First-principles data

r2SCAN+U fit to orders predicts that spinel ZnFe₂O₄ (transition: Néel) has a θCW (fit to energies of magnetic configurations) of -12 K. In experiments on it, the Curie-Weiss temperature is 100 K (spinel, approximate value, magnetic susceptibility).
r2SCAN fit to orders predicts that BaMn₂P₂ [I4/mmm, no. 139] (transition: Néel) has a θCW (fit to energies of magnetic configurations) of -2469 K, a magnon bandwidth W from a fit to the energies of magnetic configurations of 209 meV and a magnon speed from a fit to the energies of magnetic configurations of 40.8 km s⁻¹.
r2SCAN+U+rVV10 fit to orders gives Cs₂MnCl₅ [P4/mmm, no. 123] (transition: Néel) a θCW (fit to energies of magnetic configurations) of -182 K, a magnon bandwidth W from a fit to the energies of magnetic configurations of 23 meV and a magnon speed from a fit to the energies of magnetic configurations of 17.9 km s⁻¹.
r2SCAN+U fit to orders gives MnSiF6 [P63/m] (transition: Néel) a θCW (fit to energies of magnetic configurations) of -2 K, a magnon bandwidth W from a fit to the energies of magnetic configurations of 0.000 meV and a magnon speed from a fit to the energies of magnetic configurations of 0.1 km s⁻¹.
r2SCAN+U fit to orders gives Mn₄B₆O₁₃ [I4̄3m, no. 217] (transition: Néel) a θCW (fit to energies of magnetic configurations) of -271 K.
r2SCAN+rVV10 fit to orders predicts that W₃Mo₂Se₆Cl₆ [P31m, no. 157] (transition: Néel) has a θCW (fit to energies of magnetic configurations) of -1424 K, a magnon bandwidth W from a fit to the energies of magnetic configurations of 232 meV and a magnon speed from a fit to the energies of magnetic configurations of 84.6 km s⁻¹.
r2SCAN+U fit to orders gives NiO [P6₃/mmc, no. 194] (transition: Néel) a θCW (fit to energies of magnetic configurations) of -351 K, a magnon bandwidth W from a fit to the energies of magnetic configurations of 114 meV and a magnon speed from a fit to the energies of magnetic configurations of 36.6 km s⁻¹. Experiment gives NiO (Fm-3m) a Curie-Weiss temperature of -1310 K and a highest magnon energy of 117 meV (roughly, at 78 K, by inelastic neutron scattering, on a crystal with four domains).
r2SCAN fit to orders predicts that NaCuFe₂Se₃S [Cm, no. 8] (transition: Néel) has a θCW (fit to energies of magnetic configurations) of -1749 K.
r2SCAN fit to orders predicts that thiospinel CoRh₂S₄ (transition: Néel) has a θCW (fit to energies of magnetic configurations) of -421 K, a magnon bandwidth W from a fit to the energies of magnetic configurations of 73 meV and a magnon speed from a fit to the energies of magnetic configurations of 34.5 km s⁻¹. Measurements on CoRh2S4 (Fd-3m) find a Curie-Weiss temperature of -400 K (spinel, Curie-Weiss range 450-800 K).
r2SCAN+rVV10 fit to orders predicts that FeOF [Pca2₁, no. 29] (transition: Néel) has a θCW (fit to energies of magnetic configurations) of -1886 K, a magnon bandwidth W from a fit to the energies of magnetic configurations of 135 meV and a magnon speed from a fit to the energies of magnetic configurations of 37.5 km s⁻¹.
r2SCAN+U fit to orders predicts that YMo3O6 [R3] (transition: Curie) has a θCW (fit to energies of magnetic configurations) of -517 K, a magnon bandwidth W from a fit to the energies of magnetic configurations of 102 meV and a spin stiffness D (fit to magnetic orderings) of 184 meV Å².
r2SCAN fit to orders gives spinel CoCr₂O₄ (transition: Curie) a θCW (fit to energies of magnetic configurations) of -473 K. Experimentally, it has a Curie-Weiss temperature of -650 K (spinel).
r2SCAN+U fit to orders predicts that Co₃MnO₄ [Pmn2₁, no. 31] (transition: Curie) has a θCW (fit to energies of magnetic configurations) of -561 K.
r2SCAN+U fit to orders gives FeCl₂ [C2/m, no. 12] (transition: Néel) a θCW (fit to energies of magnetic configurations) of 16 K. Measurements on FeCl2 (R-3m) find a Curie-Weiss temperature of 20 K (magnetic susceptibility).
PBE+U fit to orders gives KCoFe3O7 [P3] (transition: Néel) a θCW (fit to energies of magnetic configurations) of -1896 K.
r2SCAN+U+rVV10 fit to orders predicts that CrOCl [Pmmn, no. 59] (transition: Curie) has a θCW (fit to energies of magnetic configurations) of 127 K and a magnon bandwidth W from a fit to the energies of magnetic configurations of 37 meV. Measurements on CrOCl (Pmmn) find a Curie-Weiss temperature of 19.2 K (from the magnetic susceptibility, on a single crystal).
r2SCAN+U fit to orders predicts that KMn₃O₄ [I4̄, no. 82] (transition: Curie) has a θCW (fit to energies of magnetic configurations) of -388 K and a magnon bandwidth W from a fit to the energies of magnetic configurations of 43 meV.
r2SCAN fit to orders predicts that Ba₂Ca₂Fe₄O₉ [I4/mmm, no. 139] (transition: Néel) has a θCW (fit to energies of magnetic configurations) of -640 K, a magnon bandwidth W from a fit to the energies of magnetic configurations of 141 meV and a magnon speed from a fit to the energies of magnetic configurations of 37.0 km s⁻¹.
r2SCAN+rVV10 fit to orders predicts that TcI₂Cl₂ [P2/c, no. 13] (transition: Néel) has a θCW (fit to energies of magnetic configurations) of -208 K.
r2SCAN+U fit to orders gives K₃Cr₄F₁₂ [P1, no. 1] (transition: Curie) a θCW (fit to energies of magnetic configurations) of 352 K, a magnon bandwidth W from a fit to the energies of magnetic configurations of 123 meV and a spin stiffness D (fit to magnetic orderings) of 84 meV Å².
r2SCAN+U fit to orders gives Mn₂CrCl₆ [Pnnm, no. 58] (transition: Curie) a θCW (fit to energies of magnetic configurations) of -76 K.